## tetragonal CaLiPO$_4$ (I$\bar{4}$)
a hybrid's calculation of manganese's light (HSE06 ΔSCF on r²SCAN+U's structure, scaled to measurement) results
emission energy E$_{em}$ of Mn²⁺: 2.18 eV

## orthorhombic ordered Mg$_{0.75}$Zn$_{0.25}$O (Pmn2$_1$)
a hybrid's calculation of manganese's light (HSE06 ΔSCF on r²SCAN+U's structure, scaled to measurement) results
emission energy E$_{em}$ of Mn²⁺: 2.32 eV

## ilmenite-type ZnGeO$_3$
a hybrid's calculation of manganese's light (HSE06 ΔSCF on r²SCAN+U's structure, scaled to measurement) results
emission energy E$_{em}$ of Mn²⁺: 1.921 eV

## cubic MgF$_2$ (Fd$\bar{3}$m)
a hybrid's calculation of manganese's light (HSE06 ΔSCF on r²SCAN+U's structure, scaled to measurement) results
emission energy E$_{em}$ of Mn²⁺: 2.39 eV

## cubic ordered Mg$_{0.75}$Zn$_{0.25}$S (Pm$\bar{3}$m)
a hybrid's calculation of manganese's light (HSE06 ΔSCF on r²SCAN+U's structure, scaled to measurement) results
emission energy E$_{em}$ of Mn²⁺: 1.473 eV

## orthorhombic Sn$_2$Ca$_3$O$_7$ (Cmc2$_1$)
a hybrid's calculation of manganese's light (HSE06 ΔSCF on r²SCAN+U's structure, scaled to measurement) results
emission energy E$_{em}$ of Mn²⁺: 2.111 eV

## tetragonal AlSr$_3$O$_4$F (I4/mcm)
a hybrid's calculation of manganese's light (HSE06 ΔSCF on r²SCAN+U's structure, scaled to measurement) results
emission energy E$_{em}$ of Mn²⁺: 1.833 eV

## Ca3Mg5F16 (P2/c)
a hybrid's calculation of manganese's light (HSE06 ΔSCF on r²SCAN+U's structure, scaled to measurement) results
emission energy E$_{em}$ of Mn²⁺: 2.31 eV